[r2SCAN meta-GGA] Nb3Sb (Pm-3n), at 2 GPa: softest optical mode frequency at q = 0 (negative if unstable) = 114.5 cm^-1, average linear CTE at 300 K = 6.473 ×10⁻⁶ K⁻¹, heat-capacity-weighted average of the mode Grüneisen parameters at 300 K = 1.700, isobaric heat capacity Cp at T = 300 K = 96.16 J/(mol K), S(298.15 K) = 125.12 J/(mol K); vs experiment: Nb0.75Sb0.25 (alloy, Pm-3n) at ambient pressure: heat capacity 24.45 J/(mol K) (300 K, heat-pulse calorimetry)
[r2SCAN meta-GGA] Nb3Au (P4/mmm): softest optical mode frequency at q = 0 (negative if unstable) = 112.3 cm^-1, average linear CTE at 300 K = 8.231 ×10⁻⁶ K⁻¹, heat-capacity-weighted average of the mode Grüneisen parameters at 300 K = 1.981, isobaric heat capacity Cp at T = 300 K = 99.20 J/(mol K), S(298.15 K) = 151.12 J/(mol K)
[PET-OMAD-S (machine-learned potential)] Sc2NbB6 (P6/mmm, No. 191): softest optical mode frequency at q = 0 (negative if unstable) = 260.7 cm^-1, average linear CTE at 300 K = 6.599 ×10⁻⁶ K⁻¹, heat-capacity-weighted average of the mode Grüneisen parameters at 300 K = 1.405, isobaric heat capacity Cp at T = 300 K = 145.17 J/(mol K), S(298.15 K) = 101.61 J/(mol K)
[DFT (PBEsol)] Hf3SnO8 (P-43m, No. 215): softest optical mode frequency at q = 0 (negative if unstable) = 115.2 cm^-1, average linear CTE at 300 K = 7.265 ×10⁻⁶ K⁻¹, heat-capacity-weighted average of the mode Grüneisen parameters at 300 K = 1.802, isobaric heat capacity Cp at T = 300 K = 229.8 J/(mol K), S(298.15 K) = 233.3 J/(mol K); vs experiment: Hf3SnO8 (alloy, Pbcn): linear thermal expansion coefficient 4 10⁻⁶/K (303 to 1073 K, approximate mean over 30 to 800 degC)
[DFT (PBEsol)] Ti4CN3 (Pmmm): softest optical mode frequency at q = 0 (negative if unstable) = 184.4 cm^-1, average linear CTE at 300 K = 6.435 ×10⁻⁶ K⁻¹, heat-capacity-weighted average of the mode Grüneisen parameters at 300 K = 1.775, isobaric heat capacity Cp at T = 300 K = 145.84 J/(mol K), S(298.15 K) = 111.84 J/(mol K)
[r2SCAN meta-GGA] AlIn3P3As (Pm): softest optical mode frequency at q = 0 (negative if unstable) = 48.83 cm^-1, average linear CTE at 300 K = 4.754 ×10⁻⁶ K⁻¹, heat-capacity-weighted average of the mode Grüneisen parameters at 300 K = 0.671, isobaric heat capacity Cp at T = 300 K = 179.92 J/(mol K), S(298.15 K) = 241.44 J/(mol K)
[DFT (PBEsol)] Al4As3Bi (P-43m, No. 215): softest optical mode frequency at q = 0 (negative if unstable) = 64.01 cm^-1, average linear CTE at 300 K = 4.309 ×10⁻⁶ K⁻¹, heat-capacity-weighted average of the mode Grüneisen parameters at 300 K = 0.545, isobaric heat capacity Cp at T = 300 K = 180.00 J/(mol K), S(298.15 K) = 245.44 J/(mol K)
[r2SCAN meta-GGA] LaZrB4 (P6/mmm, No. 191): softest optical mode frequency at q = 0 (negative if unstable) = 145.1 cm^-1, average linear CTE at 300 K = 5.679 ×10⁻⁶ K⁻¹, CTE perpendicular to c at 300 K = 5.208 ×10⁻⁶ K⁻¹, αc at 300 K = 6.622 ×10⁻⁶ K⁻¹, heat-capacity-weighted average of the mode Grüneisen parameters at 300 K = 1.234, isobaric heat capacity Cp at T = 300 K = 105.96 J/(mol K)
[r2SCAN meta-GGA] ScAlN2 (P2/m): softest optical mode frequency at q = 0 (negative if unstable) = 162.9 cm^-1, average linear CTE at 300 K = 9.201 ×10⁻⁶ K⁻¹, heat-capacity-weighted average of the mode Grüneisen parameters at 300 K = 2.133, isobaric heat capacity Cp at T = 300 K = 72.76 J/(mol K), S(298.15 K) = 56.28 J/(mol K)
[DFT (PBEsol)] cubic perovskite BaNbO3, at 10 GPa: softest optical mode frequency at q = 0 (negative if unstable) = 150.2 cm^-1, average linear CTE at 300 K = 4.876 ×10⁻⁶ K⁻¹, heat-capacity-weighted average of the mode Grüneisen parameters at 300 K = 1.330, isobaric heat capacity Cp at T = 300 K = 99.90 J/(mol K), S(298.15 K) = 102.85 J/(mol K)
[DFT (PBEsol)] Ga3AlP2N2 (Cmm2): softest optical mode frequency at q = 0 (negative if unstable) = 121.0 cm^-1, average linear CTE at 300 K = 4.878 ×10⁻⁶ K⁻¹, heat-capacity-weighted average of the mode Grüneisen parameters at 300 K = 0.797, isobaric heat capacity Cp at T = 300 K = 161.36 J/(mol K), S(298.15 K) = 169.60 J/(mol K)
[DFT (PBEsol)] ordered ScAs0.75Sb0.25 (Cmmm, No. 65): softest optical mode frequency at q = 0 (negative if unstable) = 94.13 cm^-1, average linear CTE at 300 K = 11.18 ×10⁻⁶ K⁻¹, heat-capacity-weighted average of the mode Grüneisen parameters at 300 K = 1.566, isobaric heat capacity Cp at T = 300 K = 47.68 J/(mol K), S(298.15 K) = 62.10 J/(mol K)
[DFT (PBEsol)] GeHfO3 (P21/m, No. 11): softest optical mode frequency at q = 0 (negative if unstable) = 72.83 cm^-1, average high-frequency dielectric constant = 5.373, average linear CTE at 300 K = 9.927 ×10⁻⁶ K⁻¹, heat-capacity-weighted average of the mode Grüneisen parameters at 300 K = 1.144, isobaric heat capacity Cp at T = 300 K = 100.05 J/(mol K), S(298.15 K) = 108.50 J/(mol K)
[r2SCAN meta-GGA] HfSnO4 (P21/c, No. 14): softest optical mode frequency at q = 0 (negative if unstable) = 94.80 cm^-1, average linear CTE at 300 K = 2.783 ×10⁻⁶ K⁻¹, heat-capacity-weighted average of the mode Grüneisen parameters at 300 K = 0.717, isobaric heat capacity Cp at T = 300 K = 113.22 J/(mol K), S(298.15 K) = 112.62 J/(mol K)
[DFT (PBEsol)] BaIn2P2 (R-3m, No. 166): softest optical mode frequency at q = 0 (negative if unstable) = 57.16 cm^-1, average linear CTE at 300 K = 10.24 ×10⁻⁶ K⁻¹, CTE perpendicular to c at 300 K = 8.566 ×10⁻⁶ K⁻¹, αc at 300 K = 13.57 ×10⁻⁶ K⁻¹, heat-capacity-weighted average of the mode Grüneisen parameters at 300 K = 1.143, isobaric heat capacity Cp at T = 300 K = 118.50 J/(mol K)
[r2SCAN meta-GGA] NbW (P4/nmm, No. 129): softest optical mode frequency at q = 0 (negative if unstable) = 132.2 cm^-1, average linear CTE at 300 K = 5.472 ×10⁻⁶ K⁻¹, heat-capacity-weighted average of the mode Grüneisen parameters at 300 K = 1.666, isobaric heat capacity Cp at T = 300 K = 48.16 J/(mol K), S(298.15 K) = 63.32 J/(mol K)
[PET-OMAD-S (machine-learned potential)] ZrTiGe2O8 (Immm, No. 71): softest optical mode frequency at q = 0 (negative if unstable) = 72.54 cm^-1, average linear CTE at 300 K = 5.127 ×10⁻⁶ K⁻¹, heat-capacity-weighted average of the mode Grüneisen parameters at 300 K = 1.102, isobaric heat capacity Cp at T = 300 K = 223.0 J/(mol K), S(298.15 K) = 197.4 J/(mol K)
[DFT (PBEsol)] A15 Zr3Au (Pm-3n, No. 223): softest optical mode frequency at q = 0 (negative if unstable) = 88.84 cm^-1, average linear CTE at 300 K = 8.741 ×10⁻⁶ K⁻¹, heat-capacity-weighted average of the mode Grüneisen parameters at 300 K = 1.671, isobaric heat capacity Cp at T = 300 K = 100.28 J/(mol K), S(298.15 K) = 156.68 J/(mol K)
[r2SCAN meta-GGA] ZrNiSi (Pnma, No. 62): softest optical mode frequency at q = 0 (negative if unstable) = 142.1 cm^-1, average linear CTE at 300 K = 8.194 ×10⁻⁶ K⁻¹, heat-capacity-weighted average of the mode Grüneisen parameters at 300 K = 1.688, isobaric heat capacity Cp at T = 300 K = 68.22 J/(mol K), S(298.15 K) = 77.22 J/(mol K)
[PET-OMAD-S (machine-learned potential)] RuAl2 (Pnma, No. 62): softest optical mode frequency at q = 0 (negative if unstable) = 97.13 cm^-1, average linear CTE at 300 K = 9.062 ×10⁻⁶ K⁻¹, heat-capacity-weighted average of the mode Grüneisen parameters at 300 K = 1.700, isobaric heat capacity Cp at T = 300 K = 66.03 J/(mol K), S(298.15 K) = 69.24 J/(mol K); vs experiment: RuAl2 (orthorhombic TiSi2 type, Fddd): heat capacity 62.01 J/(mol K) (ceramic, 300 K, laser flash)
[DFT (PBEsol)] Ba2ZnTeO6 (Fm-3m, No. 225): softest optical mode frequency at q = 0 (negative if unstable) = 99.93 cm^-1, average linear CTE at 300 K = 12.82 ×10⁻⁶ K⁻¹, heat-capacity-weighted average of the mode Grüneisen parameters at 300 K = 1.974, isobaric heat capacity Cp at T = 300 K = 211.6 J/(mol K), S(298.15 K) = 244.1 J/(mol K)
[PET-OMAD-S (machine-learned potential)] RbLuSe2 (R-3m, No. 166): softest optical mode frequency at q = 0 (negative if unstable) = 73.31 cm^-1, average linear CTE at 300 K = 16.34 ×10⁻⁶ K⁻¹, CTE perpendicular to c at 300 K = 15.51 ×10⁻⁶ K⁻¹, αc at 300 K = 18.00 ×10⁻⁶ K⁻¹, heat-capacity-weighted average of the mode Grüneisen parameters at 300 K = 1.325, isobaric heat capacity Cp at T = 300 K = 99.20 J/(mol K)
[PET-OMAD-S (machine-learned potential)] Ba2AuBi (Fm-3m, No. 225): softest optical mode frequency at q = 0 (negative if unstable) = 31.04 cm^-1, average linear CTE at 300 K = 25.53 ×10⁻⁶ K⁻¹, heat-capacity-weighted average of the mode Grüneisen parameters at 300 K = 2.109, isobaric heat capacity Cp at T = 300 K = 103.80 J/(mol K), S(298.15 K) = 239.12 J/(mol K)
[PET-OMAD-S (machine-learned potential)] Sc2C (Fd-3m): softest optical mode frequency at q = 0 (negative if unstable) = 172.1 cm^-1, average linear CTE at 300 K = 7.469 ×10⁻⁶ K⁻¹, heat-capacity-weighted average of the mode Grüneisen parameters at 300 K = 0.840, isobaric heat capacity Cp at T = 300 K = 62.61 J/(mol K), S(298.15 K) = 62.79 J/(mol K)